rhombohedral AgGeP (R3m, no. 160) by GGA-PBEsol -> electron effective mass 0.16 m_e
CuInZrSe3 (Cmcm), In on Cu's site by r2SCAN with HSE06 band edges (remark: further charges may be stable) -> transition level above valence band (+2/+1) 0.78 eV, transition level below conduction band (+2/+1) 0.01 eV, transition level above valence band (+1/0) 0.79 eV, transition level below conduction band (+1/0) 0.00 eV
tetragonal Ba8Y4CuW3O24 (I4/mmm, no. 139) by r2SCAN+U -> nearest neighbours (W–O) 1.90 Å, nearest neighbours (Cu–O) 2.03 Å, nearest neighbours (Y–O) 2.10 Å, nearest neighbours (Ba–O) 2.76 Å
tetragonal ZnAl2SiN4 (I-42m, no. 121), fixed ZnAl2GeN4 cell by DD-r2SCANH -> calculated band gap 5.26 eV
rhombohedral LiCd2IO6 (R-3, no. 148) by r²SCAN -> hole mass (in the ab plane) 2.6 m_e, hole mass (along c) 3.1 m_e
C14H10F3NO (P-1) by r2SCAN+rVV10 -> electrons per atom (filled shells, N 2p) 3.7, band centre from the valence band top (filled shells, N 2p) -5.97 eV, electrons per atom (filled shells, F 2p) 5.1, band centre from the valence band top (filled shells, F 2p) -6.14 eV
Cs3ScU2Se6 (C2/m) by r2SCAN+rVV10 -> field gradient Vzz (Sc) 0.18 ×10²¹ V/m², field gradient's asymmetry (Sc) 0.24, quadrupole coupling size (Sc) 0.942 MHz, highest NQR line (Sc) 0.201 MHz
orthorhombic Pd3B (Pnma, no. 62) by r²SCAN -> interband ε2 (3 eV) 12, interband ε2 (5 eV) 6.6
Mn3Ir5 (Cmmm) by r²SCAN -> magnetisation 0.22 T, spin polarisation at Fermi level 49 %
cubic BaF2 (Fm-3m, no. 225) by optB86b-vdW -> volume 19.7 Å³/atom [experiment: volume = 19.86 Å³/atom (diffraction)]
trigonal KIrS2 (P-3m1, no. 164) by r²SCAN -> elastic constant C33 116.0 GPa, elastic constant C44 33.79 GPa, Poisson's ratio (Hill average) 0.265, longitudinal speed of sound in a polycrystal 4.764 km/s, transverse speed of sound in a polycrystal 2.692 km/s, elastic Debye temperature 326.6 K
orthorhombic NH4CH2NS2 (Pca2_1, no. 29) by r2SCAN+rVV10 -> distance to the next valence band 0.00 eV
tetragonal Ag2Au4In (I4/mmm, no. 139) by r²SCAN -> interband ε2 (3 eV) 5.9, interband ε2 (5 eV) 4.5
rock-salt EuTe by r2SCAN+D4 -> elastic constant C33 98.3 GPa, elastic constant C44 17.3 GPa, elastic constant C66 17.3 GPa [experiment: C44 = 16.3 GPa (single crystal, 77.6 K, ultrasonic velocities)]
orthorhombic ZnCrO4 (Cmcm, no. 63) by r2SCAN shifted to the HSE06 gap -> onset of direct absorption at 1 per μm 3.40 eV, calculated onset above band gap 0.02 eV, onset of direct absorption at 10 per μm 3.83 eV, direct absorption at 589 nm 0.00 per μm, efficiency of an ideal solar cell 0.5 μm thick by direct absorption 1.7 %
monoclinic Ce2ThPu3P6 (C2/m, no. 12) by r²SCAN -> calculated band gap 0.08 eV
VOF4 (P21/m), element: O by the Bethe-Salpeter equation for an X-ray absorption spectrum (on r2SCAN's bands) -> cross-section at the first peak of the O K edge by the Bethe-Salpeter equation 1.99 Mb
monoclinic Zr2Ti4Co3C3 (C2/c, no. 15) by r²SCAN -> electrons per atom (filled shells, Zr 4d) 3.0, band centre from the Fermi level (filled shells, Zr 4d) -2.65 eV, electrons per atom (filled shells, Ti 3d) 2.9, band centre from the Fermi level (filled shells, Ti 3d) -2.51 eV, electrons per atom (filled shells, Co 3d) 7.8, band centre from the Fermi level (filled shells, Co 3d) -2.35 eV
bcc V(110)/cubic SnTe(110) interface by r2SCAN+rVV10 -> shortest distance across 2.62 Å, interface dipole 0.563 eV
tetragonal YPt2GaGe (P4/nmm, no. 129) by HSE (remark: doubtful: it includes the strain energy of another functional's geometry) -> formation energy -1.09 eV/atom
rhombohedral CaEuPBr (R3m, no. 160) by r2SCAN+rVV10 -> interband ε2 (0.5 eV) 6.7, interband ε2 (0.75 eV) 4.6, interband ε2 (1 eV) 3.4, interband ε2 (1.25 eV) 2.1, interband ε2 (1.5 eV) 1.1, interband ε2 (2 eV) 1.5
monoclinic LiBaNpO5 (C2/c, no. 15) by r2SCAN shifted to the HSE06 gap + SOC -> refractive index at 589 nm (at 26° from c) 2.03, refractive index at 589 nm (along b) 2.05, refractive index at 589 nm (at 50° from a) 2.09
Ta4Ru5Ge (P4/mmm) by r²SCAN -> mean Bader charge (Ta) 1.21 e, mean Bader charge (Ru) -1.02 e, mean Bader charge (Ge) 0.27 e
monoclinic NiAl5 (C2/m, no. 12) by MACE-MPA-0 (machine-learned potential) -> bulk modulus 102 GPa
Cu5GaSe6 (Fmm2) by r²SCAN -> states at the Fermi level per eV per atom of its element (Cu 3d) 0.60, states at the Fermi level per eV per atom of its element (Ga 4s) 0.016, states at the Fermi level per eV per atom of its element (Ga 4p) 0.060, states at the Fermi level per eV per atom of its element (Se 4p) 0.82
orthorhombic BaB2S4 (Cccm, no. 66) by r²SCAN -> electron effective mass 0.65 m_e
half-Heusler HfIrBi (F-43m) by r²SCAN -> mean Bader basin volume (Hf) 15.1 Å³, mean Bader basin volume (Ir) 25.8 Å³, mean Bader basin volume (Bi) 25.2 Å³
In2Se2.889O0.111 (P6_1, no. 169), random alloy by r2SCAN+rVV10 -> formation energy -0.70 eV/atom
triclinic AuTe2S (P-1, no. 2) by r2SCAN+rVV10 -> plasma frequency 3.00 eV, rms Fermi velocity 5.34 ×10⁵ m/s, resistivity times mean free path 31.7 ×10⁻¹⁶ Ω m², lowest plasma frequency 1.82 eV, highest plasma frequency 4.46 eV, resistivity times mean free path along best axis 16.1 ×10⁻¹⁶ Ω m²
cubic MnCo7 (Im-3m, no. 229) by AM05 -> density of states within about 0.2 eV of the Fermi level 1.415 states/eV per atom, spin polarisation near the Fermi level -75.35 %, largest spin moment on one atom 2.887 μB
orthorhombic C5H6Br2N2 (Cmce, no. 64) by r2SCAN+rVV10 -> electron density of states mass 6.9 m_e, effective density of conduction states at 300 K 4.6e+20 per cm³, distance to the next conduction band 0.00 eV, hole mass 3.0 m_e, hole density of states mass 5.6 m_e, effective density of valence states at 300 K 3.4e+20 per cm³
cubic Ba2FeUO6 (Fm-3m, no. 225) by r2SCAN+U -> site moments (Fe) 4.01 μB, site moments (U) 1.00 μB, site moments (O) 0.06 μB